DFT results

1. ordered Bi$_{2}$S$_{1.5}$Te$_{1.5}$ (Cm, no. 8), +3% equibiaxial strain in (0001), other strain components zero: LDA (remark: doubtful: the gap is so narrow that the bands may be inverted) m$_{h}$* (harmonic average over directions) 0.630 mₑ
2. Ti$_{2}$SiAsTe$_{2}$ (P$\bar{4}$m2, no. 115), 2D sheet, 3 layers thick: r2SCAN+D3(BJ) near-Fermi-level density of states (DOS, window half-width ≈ 0.2 eV) 0.327 states/eV per atom
3. InRh$_{4}$Sc$_{5}$ (P4/mmm, no. 123): r2SCAN ε$_{2}$^inter(0.5 eV) 79, ε$_{2}$^inter(0.75 eV) 59, ε$_{2}$^inter(1 eV) 35, ε$_{2}$^inter(1.25 eV) 24, ε$_{2}$^inter(1.5 eV) 17, ε$_{2}$^inter(2 eV) 13
4. C10H26Co3N4O20P4 (P-1): r2SCAN+U+rVV10 NN H–O separation 0.96 Å, NN H–C separation 1.07 Å, NN N–C separation 1.33 Å, NN C–O separation 1.43 Å, NN P–O separation 1.50 Å, NN Co–O separation 1.99 Å
5. TiNiTe$_{2}$ (Pmna, no. 53): r2SCAN+rVV10 wavelength of the dip in R(λ) 480 nm, reflectivity at the dip 40 %
6. Au$_{6}$Rb$_{3}$CsS$_{5}$ (P31m, no. 157): r2SCAN+rVV10 shifted to the HSE06 gap refractive index extrapolated to infinite wavelength 2.23, electronic part of the relative permittivity (ε$_{el}$) 4.97, real refractive index (589 nm) 2.35, birefringence Δn at long wavelengths 0.137, birefringence at a wavelength of 589 nm 0.171, Abbe's number 13
7. Na4NiPoO6 (P-1): r2SCAN+U magnetic moment 0.17 μB/atom
8. BaCN$_{2}$ (R$\bar{3}$m, no. 166), (0001) in-plane biaxial strain of +1%: r2SCAN mean atomic volume 20.7 Å^3/atom
9. Hf7ZrO16 (P1): r2SCAN frequency of the highest polar LO mode 789 cm-1
10. NaCu2NbS4 (Ama2): r2SCAN CBM effective mass 1.90 mₑ
11. tetradymite-type Sb2Te2Se (R-3m): the study of doping limits (r2SCAN+rVV10, against HSE06's band edges) n-type Fermi-level limit below E$_{C}$ 0.026 eV, p-type pinning level E$_{pin}$ − E$_{VBM}$ -0.55 eV
12. YScNi10 (Pmmm): r2SCAN density of states at the Fermi energy 0.72 per eV per atom
13. InNaSe$_{2}$ (R$\bar{3}$m, no. 166): r2SCAN elastic modulus c$_{11}$ 92.6 GPa, elastic modulus c$_{12}$ 31.9 GPa, elastic modulus c$_{13}$ 21.6 GPa, elastic modulus c$_{33}$ 64.9 GPa, elastic modulus c$_{44}$ 24.1 GPa, elastic modulus c$_{14}$ 3.1 GPa
14. C$_{8}$H$_{7}$N$_{9}$O$_{8}$ (P$\bar{1}$, no. 2): r2SCAN+rVV10 E$_{form}$ -0.03 eV per atom
15. FeMnCsCl$_{6}$ (P312, no. 149): SOGGA (remark: not the ground state; doubtful: the smearing may have much effect on the result) max. atomic spin moment m$_{s}$ 4.326 Bohr magnetons
16. Mg$_{2}$CaH$_{6}$ (P4/mmm, no. 123), (110) in-plane biaxial strain of +1.6%: PBEsol frequency of the lowest Γ-point optical mode (negative values denote imaginary frequencies) 134.1 cm-1, one-third of the trace of the high-frequency dielectric tensor 4.032, direction-averaged n(0) 2.008
17. BaSi$_{2}$O$_{5}$ (Pnma, no. 62): r2SCAN compression modulus 58 GPa
18. ordered Al$_{0.5}$In$_{0.5}$GaNAs (Pm, no. 6), (001) in-plane biaxial strain of +3%: r2SCAN maximum distance from Ga to its first-shell neighbors 2.049 Å, out-of-plane strain normal to (001) -2.061 %
19. LiTl2CoF6 (Immm): r2SCAN+U m$_{e}$* along a 12 mₑ
20. Zr$_{4}$BiN$_{2}$S (P$\bar{6}$m2, no. 187): r2SCAN electric field gradient V$_{zz}$ at Bi -33.9 ×10²¹ V/m², quadrupole asymmetry parameter for bismuth 0.00, magnitude of the Bi quadrupole coupling constant 346 MHz, frequency of the uppermost Bi NQR line 57.6 MHz, electric field gradient V$_{zz}$ at N -0.10 ×10²¹ V/m², quadrupole asymmetry parameter for nitrogen 0.00
21. P4S7 (P21/c): r2SCAN+rVV10 calculated band gap 2.68 eV
22. Bi$_{4}$Pd$_{3}$ (C2/m, no. 12): r2SCAN mean Pd Bader volume 19.4 Å^3, mean Bi Bader volume 26.9 Å^3
23. Cr$_{2}$LuCsO$_{8}$ (P$\bar{3}$m1, no. 164): r2SCAN mean Cs Bader volume 35.6 Å^3, mean Lu Bader volume 12.0 Å^3, mean Cr Bader volume 7.4 Å^3, mean O Bader volume 18.5 Å^3
24. Rh$_{4}$Sc$_{5}$La (P4/mmm, no. 123): r2SCAN unscreened Drude plasma frequency ħω_p 3.91 eV, smallest principal Drude plasma energy ħω_p 1.67 eV, lowest plasmon energy ħω_pl 11.60 eV, −ε′/ε″ (633 nm) 0.32, solar-weighted absorptance of an optically thick sample 39 %, visible light transmittance of a 10 nm film 34 %
25. TaN(10$\bar{1}$0) [P$\bar{6}$2m] on hexagonal Al$_{5}$C$_{3}$N(0001): r2SCAN+rVV10 with HSE06 band edges (remark: this method failed a lab check: a barrier's change between two metals on one substrate) Φ$_{Bn}$ 0.557 eV, Φ$_{Bp}$ 1.74 eV
26. L12 Ga$_{3}$Sc(110) (Pm$\bar{3}$m, no. 221), a half layer of Ga termination above ScGa: r2SCAN outward shift δz of outer Ga atoms with respect to mid-slab -0.15 Å
27. MgCs$_{2}$I$_{4}$ (I4/mmm, no. 139): MACE-MPA-0 (machine-learned potential) VRH shear modulus G 6.99 GPa, VRH Young's modulus 17.98 GPa, elastic constant C$_{11}$ 25.70 GPa, elastic constant C$_{12}$ 7.08 GPa, elastic constant C$_{13}$ 8.62 GPa, elastic constant C$_{33}$ 26.58 GPa
28. Sm$_{2}$O$_{2}$S (P$\bar{3}$m1, no. 164): r2SCAN mean atomic volume 17.8 Å^3/atom; vs experiment: volume 17.56 Å³/atom (diffraction)
29. PtLuC$_{2}$ (P4/nmm, no. 129): r2SCAN+rVV10 calculated band gap 0.00 eV
30. Gd2PuO6 (Immm): r2SCAN CBM effective mass 2.30 mₑ
31. Zn$_{6}$AuAg (R$\bar{3}$, no. 148): r2SCAN total DOS at the Fermi energy calculated with SOC 0.23 per eV per atom
32. Cd2TeS (P-4m2): HSE06 electron Fermi-surface complexity factor calculated with the HSE06 hybrid functional 0.9, HSE06 electron effective mass along the lightest direction 0.13 mₑ, HSE06 conduction-band effective mass in the heavy-mass direction 0.14 mₑ, minimum vertical separation between the two lowest conduction bands near the CBM (HSE06) 2.42 eV, assured HSE06 conduction-band complexity factor 0.9, assured electron DOS mass m$_{de}$ calculated with the HSE06 hybrid functional 0.13 mₑ